Calculated properties

MS2 gives TiBr2 (Fm-3m) a calculated bandgap of 2.3 eV.
GGA-PBE predicts that Cs<sub>2</sub>TeF<sub>6</sub> (#164) has a theoretical density of 4.28 g/cm^3 and an atomization energy per atom of 3.68 eV atom⁻¹.
evGW0 predicts that Li7VN4 (P42/nmc) has a calculated bandgap of 4.3 eV.
PBEsol, Reuss's bound at 300 K predicts that Pt<sub>4</sub>UGe<sub>12</sub> (#204) has a B<sub>R</sub> (300 K, PBEsol) of 116.9 GPa.
In the lab, InAsO4(H2O) (triclinic) shows a density of 4.598 g/cm³ (calculated from X-ray cell). r2SCAN+rVV10 predicts that InAsO<sub>4</sub>·H<sub>2</sub>O (#2) has a theoretical density of 4.68 g/cm^3, an E<sub>compound</sub> − E<sub>competing</sub> phases of -4 meV/atom and an atomization energy per atom of 4.20 eV atom⁻¹.
GGA-PBE predicts that lithium vanadyl silicate (#129) has a theoretical density of 3.02 g/cm^3, an E<sub>compound</sub> − E<sub>competing</sub> phases of 118 meV/atom and an atomization energy per atom of 5.58 eV atom⁻¹.
r²SCAN predicts that LiCu3S8 (C2/m) has a photon-energy span of the optically clear window above the lowest-lying plasmon mode of 0.34 eV, a width of the spectral range with hyperbolic behavior of 0.04 eV, a CIE 1976 a,b chroma of 38, a L* of 51, a CIE a* of 36 and a yellowness (b*) of 11.
Measurements on CuGaO2 (R-3m) at ambient pressure find a density of 6.034 g/cm³ (X-ray). Measurements on CuGaO2 (delafossite, R-3m) at ambient pressure find a = 2.977, c = 17.171 Å. GGA-PBEsol gives delafossite copper(I) gallium oxide (#166) (P = 10 GPa) a lattice parameter a of 2.902 Å, a cell length c of 17.02 Å, a theoretical density of 6.633 g/cm^3, a mean nearest-neighbour (NN) spacing of 1.855 Å, a shortest center-to-vertex distance in the O coordination polyhedron of 1.821 Å and a longest O bond length in the first coordination shell of 1.959 Å.
r²SCAN predicts that TlCuHfS3 (Cmcm) has a Fröhlich coupling constant for electrons of 1.87, a large-polaron binding energy E<sub>p</sub> (electrons) of 47.9 meV, a Fröhlich polaron coupling constant α<sub>h</sub> of valence-band holes of 2.12, a large hole polaron binding energy of 52.7 meV, a mode-averaged longitudinal polar-optical phonon energy of 26 meV and a clamped-ion dielectric constant ε<sub>∞</sub> for polaron modeling of 8.73.
r2SCAN+U+rVV10 predicts that RuCrBr<sub>6</sub> (#146) has a maximum local magnetic moment of 2.92 μ_B, a μ_0M_s of 0.00 T and an energy by which FM order is favored over the best competing order of -7.2 meV per magnetic atom.
vdW-DF-cx predicts that InNbO3 (R-3) has a theoretical density of 5.02 g/cm^3.
r²SCAN predicts that LiTi2Se3 (R-3m) has a maximum local magnetic moment of 1.04 μ_B, a μ_0M_s of 0.00 T, an absolute DOS spin polarization at E<sub>F</sub> of 0.0 % and an energy by which FM order is favored over the best competing order of -36 meV per magnetic atom.
HSE gives MoKF<sub>4</sub> (#15) a maximum local magnetic moment of 1.67 μ_B, a μ_0M_s of 0.00 T and an energy by which FM order is favored over the best competing order of -18 meV per magnetic atom.
HSE gives PoTe (#154) a calculated min. direct gap of 0.42 eV.
PBEsol, from the optical spectrum predicts that DyCaS<sub>2</sub> (#227) (wavelength: 555, thickness: 200) has a free-carrier plasma frequency ω<sub>p</sub> of 4.64 eV.
HSE gives ThRuSe3 (Pnma) a calculated bandgap of 1.4 eV.
In experiments on unstrained SiC (R3m), the volume is 10.35 Å³/atom (diffraction). GFN1-xTB (tight binding) gives carborundum (#156) (under biaxial strain of -0.75% in the (0001) plane) an atomic volume of 11 A^3/atom.
r2SCAN+rVV10 predicts that PbLiF<sub>3</sub> (#167) has a theoretical density of 7.75 g/cm^3 and an atomization energy per atom of 4.30 eV atom⁻¹.
r2SCAN+U predicts that VMgBrCl<sub>3</sub> (#10) has a calculated bandgap of 2.3 eV.
r²SCAN gives Cm<sub>2</sub>Ti<sub>2</sub>O<sub>7</sub> (#227) a theoretical density of 8.57 g/cm^3 and an atomization energy per atom of 6.83 eV atom⁻¹.
r²SCAN gives AlMg<sub>2</sub>B<sub>2</sub> (#187) a B<sub>0</sub> of 93 GPa.
r2SCAN+U+rVV10 gives CsMnCrBr6 (R3) a calculated bandgap of 0.8 eV.
r²SCAN gives Ni<sub>2</sub>Ta<sub>3</sub>C<sub>3</sub> (#129) a theoretical density of 12.81 g/cm^3, an atomization energy per atom of 7.52 eV atom⁻¹ and a density of states at the Fermi energy of 0.37 per eV per atom.
GGA-PBE gives PtCs<sub>6</sub>I<sub>2</sub> (#225) a formation energy from the elements of -0.6 eV atom⁻¹.